Simulation summary

Q: What does DFT (r2SCAN) give for AgVO3 [R-3]?
A: The energy of formation is -1.8 eV per atom.

Task: estimate the r2SCAN+rVV10 result for ordered YBr0.5Cl2.5 [Pm].
Answer: energy of formation -2.6 eV per atom

Q: What does DFT (r2SCAN) give for Li3Ca intermetallic [Pm-3m] (remark: doubtful: it includes the strain energy of another functional's geometry)?
A: The energy of formation is 0.1 eV per atom.

Task: estimate the DFT (r2SCAN) result for LiNiP (lithium nickel phosphide) [P4/nmm].
Answer: energy of formation -0.7 eV per atom

Q: What does DFT (r2SCAN) give for LiMg2In3 intermetallic [Pmma]?
A: The energy of formation is -0.2 eV per atom.

Measurements on K2TiO3 (Cmcm) find a formation enthalpy of -1610 kJ/mol.
Task: estimate the r2SCAN+rVV10 result for K2TiO3 [Cmcm].
Answer: energy of formation -2.7 eV per atom

Task: estimate the DFT (r2SCAN) result for Rb2FeCrS4 (rubidium iron chromium sulfide) [Fddd].
Answer: energy of formation -1.1 eV per atom

Task: estimate the hybrid DFT (HSE06) result for LuGeTaO6 [P312].
Answer: energy of formation -2.7 eV per atom

Experimentally, UMoO6 (P21/c) has a formation enthalpy of -1972 kJ/mol (at 298 K, by scanning calorimetry of its decomposition).
Task: estimate the r2SCAN+rVV10 result for UMoO6 (uranium molybdenum oxide) [P-1].
Answer: energy of formation -2.6 eV per atom

Q: What does DFT (PBEsol) give for Ba4Se3O [Pm-3m]?
A: The energy of formation is -2.0 eV per atom.

Measurements on GeS2 (phase not stated) find a formation enthalpy of -125.4 kJ/mol (298 K).
Task: estimate the r2SCAN+D4 result for tetragonal GeS2 [I-42d].
Answer: energy of formation -0.4 eV per atom

In the lab, Na2BeCl4 (phase not stated) shows a formation enthalpy of -1324.2 kJ/mol (298 K).
Q: What does r2SCAN0 give for Na2BeCl4 [Pnma]?
A: The energy of formation is -2.0 eV per atom.

When CrF3 (R-3c) is measured, the formation enthalpy is -277 kcal/mol (298 K).
Task: estimate the r2SCAN+U+rVV10 result for CrF3 (chromium fluoride) [R-3c].
Answer: energy of formation -3.0 eV per atom

Q: What does DFT (r2SCAN) give for SrLaNi4P4 (strontium lanthanum nickel phosphide) [Cmmm]?
A: The energy of formation is -1.0 eV per atom.

Q: What does DFT (PBE) give for MoNiSiP [Pnma]?
A: The energy of formation is -0.6 eV per atom.

Q: What does DFT (r2SCAN) give for Na2GeO3 [Cmc21]?
A: The energy of formation is -1.9 eV per atom.

Task: estimate the DFT (r2SCAN) result for α-PdBi2 [C2/m].
Answer: energy of formation -0.2 eV per atom

Q: What does DFT (r2SCAN) give for CaScIr4B4 [F222]?
A: The energy of formation is -0.7 eV per atom.

Task: estimate the DFT (r2SCAN) result for Cu2ZrGeS4 [Pm].
Answer: energy of formation -0.8 eV per atom

Q: What does r2SCAN+rVV10 give for ordered Cs0.5Li0.5VCl3 [P-6m2]?
A: The energy of formation is -1.9 eV per atom.

In the lab, TiSe (phase not stated) shows a formation enthalpy of -222 kJ/mol (298.15 K, provisional value, uncertainty 42 kJ/mol, phase homogeneity range uncertain, calorimetry).
Task: estimate the DFT (r2SCAN) result for NiAs-type TiSe [P63/mmc].
Answer: energy of formation -1.2 eV per atom

Task: estimate the DFT (r2SCAN) result for K2ReMnH6 [Fm-3m].
Answer: energy of formation 0.0 eV per atom

Task: estimate the DFT (r2SCAN) result for Li4Sr3Ge2N6 [C2/m].
Answer: energy of formation -0.7 eV per atom

When NaI (Fm-3m) is measured, the formation enthalpy is -288 kJ/mol, or -1.49 eV/atom (298 K).
Task: estimate the r2SCAN+rVV10 result for NaI (sodium iodide) [F-43m].
Answer: energy of formation -1.4 eV per atom

Q: What does r2SCAN+rVV10 give for NaAuBr4 (sodium gold bromide) [P-1]?
A: The energy of formation is -0.7 eV per atom.

Task: estimate the DFT (r2SCAN) result for Y2ZnSnBi [P63/mmc].
Answer: energy of formation -0.9 eV per atom

Q: What does DFT (r2SCAN) give for K2Pt2In [P4/mbm]?
A: The energy of formation is -0.3 eV per atom.

Task: estimate the DFT (PBEsol) result for Sn3Se2Te [P-3m1].
Answer: energy of formation -0.4 eV per atom

Task: estimate the DFT (PBE) result for Ti2W3SiC4 [P-6m2].
Answer: energy of formation -0.4 eV per atom

Task: estimate the DFT (r2SCAN) result for Ca2H2O [P-3m1].
Answer: energy of formation -1.6 eV per atom

Task: estimate the r2SCAN+U result for Sr2FeWO6 (strontium iron tungsten oxide) [I4].
Answer: energy of formation -2.6 eV per atom

Task: estimate the DFT (r2SCAN) result for Ba3PBr3 [Pmmm].
Answer: energy of formation -2.1 eV per atom